| Formula | Symmetry | System | expt. | Functional | Bulk modulus [GPa] |
|---|---|---|---|---|---|
| Ga1 Pt7 | Fm-3m, no. 225 | - | - | DFT-r2SCAN | 255 |
| Al2 Fe5 Os1 | Immm, no. 71 | - | - | DFT-r2SCAN | 182 |
| Pt1 Sc1 Zn11 | C2/m, no. 12 | - | - | DFT-r2SCAN | 107 |
| La2Zn4AlGe3 | P-4m2 | - | - | DFT-r2SCAN | 79 |
| La3 Mo1 O6 | R-3, no. 148 | - | - | r2SCAN+U | 124 |
| Cd1 O4 Rb2 Sn1 | I-4, no. 82 | - | - | DFT-r2SCAN | 45 |
| Cr1 Ni3 Zn2 | P4/mmm, no. 123 | - | - | DFT-PBEsol | 197 |
| ordered Mg0.5Zn2.5Ir | P4/mmm, no. 123 | - | - | DFT-r2SCAN | 152 |
| Cu2 Ga3 Y1 | P6/mmm, no. 191 | - | - | r2SCAN+rVV10 | 109 |
| potassium hexafluoropalladate(IV) (K2PdF6) | P-3m1, no. 164 | - | - | DFT-r2SCAN | 33 |
| As2 Co1 Hf3 Ti3 | P-62m, no. 189 | - | - | DFT-r2SCAN | 151 |
| Nb1 O6 Sc1 Sn2 | Amm2, no. 38 | - | - | DFT-r2SCAN | 97 |
| Br1 Ca2 Co2 | P6_3/mmc, no. 194 | - | - | DFT-r2SCAN | 52 |
| Sc3GeC | Pm-3m | - | - | DFT-r2SCAN | 112 |
| Rh6 Ti5 V1 | Immm, no. 71 | - | - | DFT-r2SCAN | 205 |
| Hf3Fe4Al | R-3m | - | - | PET-OMat-S (machine-learned potential) | 169 |
| Ga1 Se2 Te1 | P1, no. 1 | - | - | r2SCAN+rVV10 | 18 |
| Ba1 Ca1 Ge4 Ni2 Ru2 | C222, no. 21 | - | - | DFT-PBEsol | 86 |
| Ca2Sc2Sb2P | I4/mmm | - | - | r2SCAN+rVV10 | 58 |
| Ca1 Cu1 Ge2 Rh1 | I-4m2, no. 119 | - | - | DFT-r2SCAN | 98 |
| As1 Ga3 N1 Sb1 | Cc, no. 9 | - | - | DFT-r2SCAN | 81 |
| As7 C1 Ge1 In7 S32 | P1, no. 1 | - | - | DFT-r2SCAN | 21 |
| LaY2In3 | P4/mmm | - | - | DFT-PBEsol | 60 |
| C2H8B2F6LiNO | Cmcm, no. 63 | - | - | r2SCAN+rVV10 | 19 |
| palladium monohydride (PdH) | Fm-3m, no. 225 | using the r²SCAN-relaxed structure | bulk modulus = 147 GPa (X-ray diffraction to 100 GPa) | RPA | 176 |
| Yb3Ag2 | P4/mbm | - | - | DFT-r2SCAN | 43 |
| Cu1 Rh1 Ti6 | I4/mmm, no. 139 | - | - | DFT-r2SCAN | 138 |
| KBaBiO4 | P4/nmm | - | - | DFT-r2SCAN | 73 |
| Al2 Bi1 Te4 | P4/nnc, no. 126 | - | - | r2SCAN+rVV10 | 22 |
| Ni1 Si1 Zr4 | I422, no. 97 | - | - | DFT-PBEsol | 123 |
| Bi4 O11 V2 | Cm, no. 8 | - | - | DFT-r2SCAN | 51 |
| Cs6Ta5ReOCl4F30 | P1 | - | - | r2SCAN+rVV10 | 17 |